Simulation summary

O3-NaRhO2 ((0001) plane strained biaxially by -3%) was studied in revPBE, where its mean electron mass equals 0.83 electron masses. RbFeSe2 in I-42d was studied in r2SCAN+rVV10, where its density equals 4.22 g/cm³, its energy above competing phases equals 89 meV/atom and its cohesive energy equals 3.63 eV/atom. Within LDA, InGa3Se2S2 in P3m1 is found to have a hole mass (harmonic mean over directions) of 0.245 m_e. BrF3 in Cmc2_1 was studied in r2SCAN+rVV10, where its shear modulus equals 10 GPa and its Young's modulus equals 25 GPa. Within r2SCAN+rVV10, K2HfO3 in P6_3/mcm (remark: without LO-TO splitting) is found to have a top optical phonon of 645 cm⁻¹. LaIrCd2 in Cmcm was studied in PBEsol, where its spin polarisation of the current, negative for the minority spin equals 0.0 %. Li2ScBi in Fm-3m was studied in PBEsol, where its calculated band gap equals 0.00 eV. Within r2SCAN, Na2FeOsO6 in P2_1/c is found to have a largest atomic moment of 3.77 μB, a magnetisation of 0.43 T, a size of the spin polarisation at Fermi level of 100 % and a lead of parallel spins over the best other order of 22 meV per magnetic atom. Ba3Li in Fm-3m was studied in r2SCAN, where its calculated band gap equals 0.00 eV. In the lab, RuAl (Pm-3m) at ambient pressure shows a volume of 13.39 Å³/atom (diffraction). Within PBE, B2 RuAl in Pm-3m (at 5 GPa) is found to have a volume of 13.2 Å³ per atom. LiPaN2 in R-3m was studied in r2SCAN, where its static permittivity equals 29.0. antifluorite Na2Se (2 GPa) was studied in PBEsol (remark: doubtful), where its hole mass (harmonic mean over directions) equals 0.727 m_e. Within r2SCAN with spin-orbit coupling, Hf(TeO3)2 in P3 is found to have a spin splitting at the valence edge in r2SCAN of 0.000 meV, a Rashba coefficient of the valence edge in r2SCAN of 0.01 eV Å, a spin splitting at the conduction edge in r2SCAN of 3 meV, a Rashba coefficient of the conduction edge in r2SCAN of 0.15 eV Å and a share of the conduction edge's spins on one axis in r2SCAN of 54 %. Ba(OCN)I in Pnma was studied in HSE06, where its calculated least direct gap equals 5.66 eV. ThFeB4 in P4/mmm was studied in r2SCAN, where its density equals 8.64 g/cm³, its energy above competing phases equals 29 meV/atom, its cohesive energy equals 6.41 eV/atom and its states at Fermi level equals 0.24 per eV per atom. Within r2SCAN, Y2CoRuGa in Imm2 is found to have a net moment of 0.30 μB per atom. Within PBEsol, Zr2CN in R3m (remark: doubtful) is found to have a volume of 15.4 Å³ per atom. HfCrGe in I4/mmm was studied in r2SCAN, where its shear modulus equals 88 GPa and its Young's modulus equals 215 GPa. LuHSe in P6_3/mmc (carriers: holes) was studied in PBEsol, with HSE06's band energies, where its acoustic phonons' share of the holes' resistance, to the nearest 5% equals 0.0 % and its holes' density-of-states mass on HSE06's bands equals 0.33 mₑ. MgZnF4 in Cmmm was studied in PBEsol (remark: doubtful), where its hole mass (harmonic mean over directions) equals 2.083 m_e. In2SeS in P-6m2 (-0.5% [11-20] uniaxial strain) was studied in HSE06, where its calculated band gap equals 1.16 eV. In experiments on ZrB2 (AlB2 type, P6/mmm) at ambient pressure, the bulk modulus is 215 GPa. Within PBEsol, AlB2-type ZrB2 in P6/mmm (5 GPa) is found to have a bulk modulus of 270 GPa. When CdBr2 (R-3m) is measured, the band gap is 4.5 eV. Within HSE06+D3, CdCl2-type CdBr2 is found to have a calculated band gap of 4.05 eV. KBa3Bi4O12 in Pmm2 was studied in r2SCAN, where its energy of formation equals -1.83 eV per atom.